Computed values

According to r²SCAN, Mo4NiP in P4/mcc has an E_form of -0.2 eV/atom. According to phonons alone in PBEsol, with the spins held in order, at 300 K, L21 AlFeCo2 has a ρ_ph(300 K) of 5.35 μΩ-cm. At the PBE+D3(BJ) level, zinc blende ZnTe (+1.6% biaxial strain in the (001) plane) (remark: without LO-TO splitting) shows a highest-frequency Γ mode without LO–TO splitting of 195 cm^-1. Measurements on unstrained ZnTe (F-43m) find a highest zone-centre phonon of 176.8 cm⁻¹ (inelastic neutron scattering at room temperature). According to r2SCAN+U+rVV10, Fe2PtCl8 in C2/m has an atomic volume of 26 Å³ per atom. At the PBEsol+DMFT at 600 K with a fixed double counting, paramagnetic level, Bi2MnTi4Li in #140 (double counting: fixed, kelvin: 600) shows a DMFT gap in the paramagnetic phase of 0.0 eV, a DMFT mass enhancement of 1.5, a DMFT-calculated electronic heat capacity coefficient per f.u. of 30.4 mJ/(mol K²), a largest long-time local moment (z component, paramagnetic DMFT) of 0.7 μ_B and a maximum DMFT instantaneous local moment √⟨m_z²⟩ of 2.14 μ_B. According to PBE, BeZnO2 in #92 has a calculated energy band gap of 2.7 eV. At the r²SCAN level, Ga4Cu4Ba in #87 shows a crystallographic density D_x of 6.83 g/cm³, an E_hull (compound itself excluded from the hull) of 79 meV per atom, an energy of cohesion of 3.43 eV/atom and a density of states at the Fermi energy of 0.17 per eV per atom. According to r²SCAN, MgV3(BO3)2(CO3)2 in P-1 has a crystallographic density D_x of 3.75 g/cm³, an energy of cohesion of 6.20 eV/atom and a density of states at the Fermi energy of 0.10 per eV per atom.